DFT results

| Compound | Symmetry | Method | Remark | Result | experimental value |
|---|---|---|---|---|---|
| Na₅TlBr₆ | C2/m | hybrid DFT (HSE06) | - | theoretical lowest direct bandgap 4.69 eV; theoretical band gap in the presence of spin-orbit coupling 4.44 eV; theoretical lowest direct bandgap including spin-orbit interaction 4.46 eV | - |
| BaCuO₂ | I4₁/amd | r2SCAN+U | - | theoretical lowest direct bandgap 1.66 eV | - |
| LuCuB₅O₁₀ | Ibam | hybrid DFT (HSE06) | - | theoretical lowest direct bandgap 4.61 eV | - |
| Zn₂SiO₄ | I4̄2m | hybrid DFT (HSE06) | - | theoretical lowest direct bandgap 5.18 eV; theoretical band gap in the presence of spin-orbit coupling 4.62 eV | Zn2SiO4 (willemite, R-3): band gap = 5.4 eV |
| MnP3O9 | Cc | hybrid DFT (HSE06) | - | theoretical lowest direct bandgap 3.30 eV | - |
| CsLaGeI6 | P312 | hybrid DFT (HSE06) | - | theoretical lowest direct bandgap 3.59 eV; theoretical band gap in the presence of spin-orbit coupling 3.40 eV; theoretical lowest direct bandgap including spin-orbit interaction 3.42 eV | - |
| Li₄Np₃Se₈ | R3̄m | hybrid DFT (HSE06) | - | theoretical lowest direct bandgap 1.95 eV | - |
| TlPbPO₄ | P2₁/m | hybrid DFT (HSE06) | - | theoretical lowest direct bandgap 4.53 eV; theoretical band gap in the presence of spin-orbit coupling 4.08 eV; theoretical lowest direct bandgap including spin-orbit interaction 4.36 eV | - |
| Li₄PbRhO₆ | C2 | DFT (r2SCAN) | - | theoretical lowest direct bandgap 0.12 eV; theoretical band gap in the presence of spin-orbit coupling 0.07 eV | - |
| KErW2O8 | C2/c | hybrid DFT (HSE06) | 4f levels left out | theoretical lowest direct bandgap 5.15 eV; theoretical band gap in the presence of spin-orbit coupling 5.07 eV; theoretical lowest direct bandgap including spin-orbit interaction 5.10 eV | - |
| Tl2CaFeF6 | I4/mmm | hybrid DFT (HSE06) | - | theoretical lowest direct bandgap 2.51 eV; theoretical band gap in the presence of spin-orbit coupling 2.22 eV | - |
| Ca₃CdS₄ | P4̄3m | hybrid DFT (HSE06) | - | theoretical lowest direct bandgap 3.70 eV | - |
| Tl3PaSn2S6 | C2/m | hybrid DFT (HSE06) | - | theoretical lowest direct bandgap 1.92 eV; theoretical band gap in the presence of spin-orbit coupling 1.68 eV; theoretical lowest direct bandgap including spin-orbit interaction 1.80 eV | - |
| SnWO₄ | Pbcn | hybrid DFT (HSE06) | - | theoretical lowest direct bandgap 3.35 eV | SnWO4 (β, cubic, P213): band gap = 2.6 eV |
| VSbO₄ | P2₁/c | r2SCAN+rVV10 | - | theoretical lowest direct bandgap 2.46 eV | - |
| SrZnO₂ | Pnma | hybrid DFT (HSE06) | - | theoretical lowest direct bandgap 3.85 eV; theoretical band gap in the presence of spin-orbit coupling 3.85 eV | SrZnO2 (Pnma): band gap = 3.95 eV (nanostructure, optical absorption edge) |